First-principles data

We ran HSE on Er2O2(CN2) (space group P-3m1) (remark: 4f levels left out) and found that its calculated minimum vertical gap between the valence and conduction bands is 5.24 eV.

We ran HSE on RaSiO3 (space group C2/c) and found that its calculated minimum vertical gap between the valence and conduction bands is 5.75 eV and its calculated energy gap including spin-orbit interaction is 5.72 eV.

When BiAlF6 (space group R-3) is calculated with HSE, the calculated minimum vertical gap between the valence and conduction bands is 7.07 eV, the calculated energy gap including spin-orbit interaction is 6.04 eV and the calculated lowest direct energy gap with spin–orbit effects is 6.07 eV.

We ran HSEsol on CaMg2Bi2 (space group P-3m1) and found that its calculated minimum vertical gap between the valence and conduction bands is 1.11 eV.

We ran HSE on CrP3O9 (space group P-6c2) and found that its calculated minimum vertical gap between the valence and conduction bands is 5.56 eV.

When Na2ZnB2O5 (space group C2/c) is calculated with HSE, the calculated minimum vertical gap between the valence and conduction bands is 5.35 eV and the calculated energy gap including spin-orbit interaction is 5.34 eV.

When YPSe2S2 (space group P-1) is calculated with HSE, the calculated minimum vertical gap between the valence and conduction bands is 2.46 eV and the calculated energy gap including spin-orbit interaction is 2.35 eV.

When wurtzite ZnO (using the r²SCAN-relaxed structure) is calculated with PBE0, the calculated minimum vertical gap between the valence and conduction bands is 3.21 eV. When it is measured, the band gap is 3.4 eV.

When CuRhSiS4 (space group Imma) is calculated with HSE, the calculated minimum vertical gap between the valence and conduction bands is 1.80 eV and the calculated energy gap including spin-orbit interaction is 1.80 eV.

We ran HSE on LiCa2NpN4 (space group I4/mmm) and found that its calculated minimum vertical gap between the valence and conduction bands is 1.21 eV, its calculated energy gap including spin-orbit interaction is 0.57 eV and its calculated lowest direct energy gap with spin–orbit effects is 0.57 eV.

When MoTe3O12 (space group P2_1) is calculated with HSE, the calculated minimum vertical gap between the valence and conduction bands is 3.24 eV and the calculated energy gap including spin-orbit interaction is 3.17 eV.

We ran r²SCAN+rVV10 on TlInCl2 (space group P4mm) and found that its calculated minimum vertical gap between the valence and conduction bands is 2.39 eV and its calculated energy gap including spin-orbit interaction is 2.14 eV.

When ZrI2Br (space group Cmcm) is calculated with HSE, the calculated minimum vertical gap between the valence and conduction bands is 0.95 eV.

When TaCl5 (space group C2/m) is calculated with PBE0, the calculated minimum vertical gap between the valence and conduction bands is 4.92 eV.

When Ca2PbO4 (space group Pbam) is calculated with HSE, the calculated minimum vertical gap between the valence and conduction bands is 3.02 eV and the calculated energy gap including spin-orbit interaction is 2.76 eV. Experimentally, it has a band gap of 2.94 eV (orthorhombic, powder).

We ran HSE on La2Ti3O9 (space group P2_1) and found that its calculated minimum vertical gap between the valence and conduction bands is 4.40 eV and its calculated energy gap including spin-orbit interaction is 4.40 eV.

When Sr2GdOsO6 (space group C2/m) is calculated with HSE, the calculated minimum vertical gap between the valence and conduction bands is 2.35 eV.

When Zn3Fe2SiS8 (space group P2_1) is calculated with HSE, the calculated minimum vertical gap between the valence and conduction bands is 2.44 eV.

We ran HSE on vacancy-ordered double perovskite Cs2PtCl6 (space group Fm-3m) and found that its calculated minimum vertical gap between the valence and conduction bands is 3.31 eV, its calculated energy gap including spin-orbit interaction is 3.17 eV and its calculated lowest direct energy gap with spin–orbit effects is 3.17 eV. When it is measured, the optical gap is 2.16 eV (powder).

When KBiP4O12 (space group P21/c) is calculated with r²SCAN, the calculated minimum vertical gap between the valence and conduction bands is 5.71 eV and the calculated energy gap including spin-orbit interaction is 4.47 eV.

When LaPrO2Br2 (space group P4mm) is calculated with HSE (remark: 4f levels left out), the calculated minimum vertical gap between the valence and conduction bands is 5.32 eV.

When NaSr2TcH6 (space group Fm-3m) is calculated with HSE, the calculated minimum vertical gap between the valence and conduction bands is 2.77 eV and the calculated energy gap including spin-orbit interaction is 2.73 eV.

When CrMo2O6 (space group P4_2/mnm) is calculated with HSE, the calculated minimum vertical gap between the valence and conduction bands is 1.16 eV and the ρ is 5.98 g/cm3.

When RbGaSn2F8 (space group P-1) is calculated with HSE, the calculated minimum vertical gap between the valence and conduction bands is 4.45 eV, the calculated energy gap including spin-orbit interaction is 4.38 eV and the calculated lowest direct energy gap with spin–orbit effects is 4.44 eV.

We ran HSE on Eu2HoTaO6 (space group P21/c) (remark: 4f levels left out) and found that its calculated minimum vertical gap between the valence and conduction bands is 2.11 eV.

When Cs2MgSnTe4 (space group I-42m) is calculated with HSE, the calculated minimum vertical gap between the valence and conduction bands is 2.22 eV.

We ran HSE on NiScO(BO3) (space group Pmc21) and found that its calculated minimum vertical gap between the valence and conduction bands is 4.63 eV.

We ran HSE on NaTlIn2Cl4 (space group P2/m) and found that its calculated minimum vertical gap between the valence and conduction bands is 1.95 eV, its calculated energy gap including spin-orbit interaction is 1.82 eV and its calculated lowest direct energy gap with spin–orbit effects is 1.88 eV.

When NaYZn2F8 (space group I422) is calculated with HSE, the calculated minimum vertical gap between the valence and conduction bands is 7.39 eV and the calculated energy gap including spin-orbit interaction is 7.11 eV.

We ran HSE on K3Na3ScCl8 (space group R-3m) and found that its calculated minimum vertical gap between the valence and conduction bands is 1.73 eV.

We ran GW (G0W0@r²SCAN) on Li4OsH6 (space group R-3c) and found that its calculated minimum vertical gap between the valence and conduction bands is 4.68 eV, its Z factor at the valence band edge is 0.76, its quasiparticle weight at the conduction band minimum is 0.81, its calculated energy gap including spin-orbit interaction is 4.41 eV and its calculated lowest direct energy gap with spin–orbit effects is 4.41 eV.

When CePuMn2As2O2 (space group P4mm) is calculated with HSE, the calculated minimum vertical gap between the valence and conduction bands is 1.40 eV.